{"formula": "CdCaC₂O₆", "sg": "R-3", "xc": "DFT-PBEsol", "ΘD (elastic) [K]": 431.7}
{"formula": "fcc Hf", "measured": "Hf (P63/mmc): Debye temperature 252 K (99.96% purity)", "xc": "DFT (r2SCAN)", "ΘD (elastic) [K]": 229.5}
{"formula": "BeCdSSe", "sg": "P3m1", "xc": "DFT-PBEsol", "ΘD (elastic) [K]": 292.5}
{"formula": "ordered Sn₀.₅Ge₀.₅O₂", "sg": "Cmmm", "xc": "DFT-PBEsol", "ΘD (elastic) [K]": 600.4}
{"formula": "Mo2AsN", "sg": "P-6m2", "xc": "DFT (r2SCAN)", "ΘD (elastic) [K]": 546.6}
{"formula": "WAlC2", "sg": "P3m1", "xc": "DFT-PBEsol", "ΘD (elastic) [K]": 414.2}
{"formula": "Ca4S3O", "sg": "Pm-3m", "xc": "PET-OMAD-S (machine-learned potential)", "ΘD (elastic) [K]": 490.1}
{"formula": "ordered Sr₀.₇₅Ca₀.₂₅S", "sg": "Pm-3m", "xc": "DFT-PBE", "ΘD (elastic) [K]": 349.2, "hole effective mass (harmonic mean over directions) [m0]": 0.512}
{"formula": "rock-salt LaS", "sg": "Fm-3m", "measured": "Debye temperature 276 K (calorimetric, low-temperature specific heat)", "xc": "DFT-PBEsol", "ΘD (elastic) [K]": 313.2}
{"formula": "BiAgTe₂", "sg": "R-3m", "xc": "DFT-PBEsol", "ΘD (elastic) [K]": 171.5}
{"formula": "Cd₃BaO₄", "sg": "Pm-3m", "xc": "DFT-PBEsol", "ΘD (elastic) [K]": 310.4}
{"formula": "sudburyite (PdSb)", "xc": "DFT-PBEsol", "ΘD (elastic) [K]": 237.5}
{"formula": "PtRhRu₂", "sg": "P4mm", "xc": "DFT (r2SCAN)", "ΘD (elastic) [K]": 466.4}
{"formula": "Al₂GaAs₃", "sg": "I-4m2", "xc": "PET-OMAD-S (machine-learned potential)", "ΘD (elastic) [K]": 343.5}
{"formula": "TlSe-type InTlS₂", "xc": "DFT-PBEsol", "ΘD (elastic) [K]": 175.6}
{"formula": "hexagonal TaB₂", "measured": "Debye temperature 545 K", "xc": "DFT-PBE", "ΘD (elastic) [K]": 642.8}
{"formula": "alpha-Zr₂N₂S", "xc": "DFT-PBEsol", "ΘD (elastic) [K]": 529.3}
{"formula": "AgAlTe2", "sg": "I-42d", "xc": "DFT-PBEsol", "ΘD (elastic) [K]": 194.2}
{"formula": "Mg₄S₂SeTe", "sg": "P3m1", "xc": "DFT-PBE", "ΘD (elastic) [K]": 263.5}
{"formula": "Bi₂Mg₂Ca", "sg": "P-3m1", "case": "under 1 GPa pressure", "xc": "DFT-PBEsol", "ΘD (elastic) [K]": 223.6}
{"formula": "TaTiSi₂", "sg": "R-3m", "xc": "DFT-PBEsol", "ΘD (elastic) [K]": 339.7}
{"formula": "TaAlC₂", "sg": "R-3m", "xc": "DFT-PBEsol", "ΘD (elastic) [K]": 608.2}
{"formula": "LaCu2", "sg": "P6/mmm", "xc": "DFT-PBEsol", "ΘD (elastic) [K]": 204.4}
{"formula": "1T-PdTe₂", "case": "under 2 GPa pressure", "measured": "PdTe2 (layered transition metal dichalcogenide, P-3m1) at ambient pressure: Debye temperature 212 K (single crystal, calorimetric, relaxation calorimetry)", "xc": "DFT-PBEsol", "ΘD (elastic) [K]": 237.3}